Calculated properties

Compound & Space group & Case & Functional & Remark & Result & measured \\
\hline
Ru1 Ta1 Ti4 & C2/m & - & DFT-r2SCAN & - & energy of formation -0.26 eV/atom & - \\
Al2 O5 V1 & Cmcm & - & PBEsol+DMFT at 600 K & - & magnetic ions' share of the states at the poorer edge of the gap by DMFT, taken as 0 if there is no gap or a wide band sets it 82 % & - \\
TiTaNbRh & P4mm & - & DFT-r2SCAN & - & plasma frequency 4.86 eV; rms Fermi velocity 4.94 ×10⁵ m/s; resistivity times mean free path 11.4 ×10⁻¹⁶ Ω m²; lowest plasma frequency 3.71 eV; highest plasma frequency 5.34 eV; resistivity times mean free path along best axis 9.54 ×10⁻¹⁶ Ω m² & - \\
Pd1 Zn2 Zr3 & P4/mmm & - & DFT-r2SCAN & - & net moment 0.00 μB/atom & - \\
Cu2 Mg3 Zn1 & Cmmm & - & PET-OMat-S (machine-learned potential) & - & bulk modulus 62 GPa & - \\
Ge2 Ho3 Ni1 & Pnma & - & DFT-r2SCAN & - & nearest neighbours (Ni–Ge) 2.48 Å; nearest neighbours (Ho–Ni) 2.77 Å & - \\
Ca2RhIr2 & Immm & - & DFT-r2SCAN & - & mean Bader charge (Ca) 1.38 e; mean Bader charge (Rh) -0.68 e; mean Bader charge (Ir) -1.04 e & - \\
Cu1 S3 Sn1 Tb1 & P2$_1$/m & - & DFT-r2SCAN & - & energy of formation -1.21 eV/atom & - \\
Ag1 O8 Sc1 Se2 & C2/m & T = 300 K & DFT-r2SCAN & - & median speed (heat carriers) 1.9 km/s & - \\
lanthanum rhodate & Imma & - & DFT-r2SCAN & - & mean electron mass 1.50 m_e & - \\
Ag1 F12 P2 & P$\bar{1}$ & two-dimensional crystal, 2L & vdW-DF-cx & - & cleavage energy 0.37 J/m2 & - \\
reidite (zirconium silicate) & - & under biaxial strain of +1.5% in the (110) plane & DFT-PBEsol & - & volume 10.0 Å³/atom & unstrained ZrSiO4 (I41/a): volume 10.09 Å³/atom (diffraction) \\
Fe1 Ni2 Te4 & C2/m & pressure: 7.5 GPa & DFT-r2SCAN & without LO-TO splitting & top optical phonon 240 cm-1 & - \\
C$_{14}$H$_4$N$_2$O$_8$Pb$_2$ & C2/c & - & r2SCAN+rVV10 & - & shear modulus 8.0 GPa; Young's modulus 21.7 GPa; Poisson ratio 0.36; density 3.51 g/cm³; hydrostatic bulk modulus 24.2 GPa; universal anisotropy index 1.5 & - \\
Ga1 Ir8 Si3 Zn4 & Pm$\bar{3}$m & - & DFT-r2SCAN & - & density 15.36 g/cm³; energy above competing phases 49 meV/atom; cohesive energy 5.44 eV/atom; states at Fermi level 0.17 per eV per atom & - \\
Ba3 Nb1 O9 V2 & Cm & - & r2SCAN+U & - & elastic constant (C11) 297 GPa; elastic constant (C12) 89.5 GPa; elastic constant (C13) 84.0 GPa; elastic constant (C22) 305 GPa; elastic constant (C23) 76.7 GPa; elastic constant (C33) 311 GPa & - \\
La2 O6 W1 & P2/c & - & DFT-r2SCAN & - & mean Bader charge (La) 2.21 e; mean Bader charge (W) 3.09 e; mean Bader charge (O) -1.25 e & - \\
Br8 K2 Mg3 & C2/m & - & r2SCAN+rVV10 & - & field gradient Vzz (K) -1.64 ×10²¹ V/m²; field gradient's asymmetry (K) 0.12; quadrupole coupling size (K) 2.39 MHz; highest NQR line (K) 1.20 MHz & - \\
Ba1 Ga2 Sn3 & P6/mmm & - & DFT-r2SCAN & - & field gradient Vzz (Ba) 1.89 ×10²¹ V/m²; field gradient's asymmetry (Ba) 0.00; quadrupole coupling size (Ba) 10.8 MHz; highest NQR line (Ba) 5.39 MHz; field gradient Vzz (Ga) -1.46 ×10²¹ V/m²; field gradient's asymmetry (Ga) 0.00 & - \\
CoGaRhO4 & P4122 & at 300 K & r2SCAN+U & - & lattice thermal conductivity 34 W/(m K); isotopically pure lattice thermal conductivity 34 W/(m K); lattice thermal conductivity in 100 nm grains 12 W/(m K); lattice thermal diffusivity 12 mm²/s; isochoric heat capacity 2.88 MJ/(m³ K); heat capacity weighted anharmonic linewidth percent of frequency 0.81 & - \\
Ba2Y2O5 & C2/m & Cl on O's site, site 2a at 0 0 0 & DFT-HSE06 & - & transition level above valence band (+1/0) 4.31 eV; transition level below conduction band (+1/0) 0.04 eV & - \\
AgAlSe$_2$(101) (I$\bar{4}$2d) with a MgSiAs$_2$(101) (I$\bar{4}$2d) overlayer, fit 3 & - & - & DFT-HSE06 & this method missed its lab check & valence offset (film less substrate) 0.06 eV; conduction offset (film less substrate) -0.50 eV & - \\
Al2 Cu2 Se1 Te3 & C2 & p-type conduction & HSE06 with spin–orbit coupling & - & highest power factor over relaxation time (300 K) 6.0 ×10¹⁰ W/(m K² s); highest power factor over relaxation time (600 K) 23 ×10¹⁰ W/(m K² s); highest power factor over relaxation time (900 K) 43 ×10¹⁰ W/(m K² s) & - \\
Na2CoCl4 & Pnma & - & r2SCAN+U & without LO-TO splitting & top optical phonon 320 cm-1 & - \\
amorphous (ZrO$_2$)$_{0.684}$(Ta$_2$O$_5$)$_{0.164}$(Al$_2$O$_3$)$_{0.151}$ & - & - & DFT-r2SCAN & a learned potential made the glass & static dielectric constant 17.699 & - \\
Co1 Cr1 F6 & R$\bar{3}$ & - & DFT-r2SCAN & - & energy of formation -2.61 eV/atom & - \\
BiSc5Se4 & Immm & - & DFT-r2SCAN & - & plasma frequency 4.21 eV; rms Fermi velocity 5.04 ×10⁵ m/s; resistivity times mean free path 14.9 ×10⁻¹⁶ Ω m²; lowest plasma frequency 3.30 eV; highest plasma frequency 4.91 eV; resistivity times mean free path along best axis 11.7 ×10⁻¹⁶ Ω m² & - \\
WMo3S8 & P-6m2 & - & r2SCAN+rVV10 & - & elastic constant (C11) 238 GPa; elastic constant (C12) 60.7 GPa; elastic constant (C13) 10.3 GPa; elastic constant (C33) 48.9 GPa; elastic constant (C44) 15.5 GPa & - \\
Ag1 Bi2 Ca3 & Pnma & - & r2SCAN+rVV10 & - & computed band gap 0.20 eV & - \\
Cr1 Nb3 & Fm$\bar{3}$m & - & DFT-r2SCAN & - & density of states within about 0.4 eV of the Fermi level 1.238 states/eV per atom & - \\
Al1 Cu1 S1 Se1 & Cc & p-type conduction & HSE06 with spin–orbit coupling & - & Seebeck coefficient at 900 K (doping 1e+18 per cm³) 732 μV/K; Seebeck coefficient at 900 K (doping 1e+19 per cm³) 535 μV/K; Seebeck coefficient at 900 K (doping 1e+20 per cm³) 344 μV/K; Seebeck coefficient at 900 K (doping 1e+21 per cm³) 186 μV/K & - \\
Al1 Fe2 Mn1 & Fm$\bar{3}$m & - & PBEsol+DMFT & not the ground state & largest lasting moment of a d shell in the paramagnet 2.797 μB; largest instantaneous moment of a d shell 3.143 μB & - \\